First-principles data

NaPTeO$_5$ (space group P$\bar{1}$) by HSE => calculated E$_g$ (direct) 5.13 eV; vs experiment: band gap = 3.83 eV (powder, 298 K, UV-vis-NIR diffuse reflectance)
beta-Ta$_2$H by r²SCAN => rms Fermi velocity 6.04 10⁵ m/s, Drude plasma frequency for E ∥ a 6.25 eV, plasma energy along the b direction 5.77 eV, Drude plasma frequency for E ∥ c 5.81 eV